Computed values

| Crystal | Space group | Theory | Result | lab value |
|---|---|---|---|---|
| TiSi2(021) [Cmcm] on tetragonal Dy2O2Te(103) | - | r2SCAN+rVV10 | shortest distance across the interface 1.77 Å; interface dipole barrier 1.51 eV | - |
| chalcopyrite CdGeP2 | I-42d, #122 | r2SCAN | cell volume per atom 22.4 Å³ per atom | volume = 22.15 Å³/atom (diffraction) |